DFT-HSE06 run on Ba₂BiInS₅ in Cmc2₁ finished: calculated band-gap energy = 2.27 eV; vs experiment: band gap 1.55 eV
DFT-r2SCAN run on AlB2-type VB2 in P6/mmm, +0.75% uniaxial strain along [11-20] finished: calculated band-gap energy = 0.00 eV; vs experiment: unstrained VB2 (P6/mmm): band gap 0 eV (a metal, no gap)
HSE06@PBE run on m-HfO₂ finished: calculated band-gap energy = 5.84 eV; vs experiment: band gap 5.9 eV
HSE06@PBE run on cubic BAs, under uniaxial strain of +2.4% in the [001] direction finished: calculated band-gap energy = 1.61 eV; vs experiment: unstrained BAs (zincblende, F-43m): band gap 1.82 eV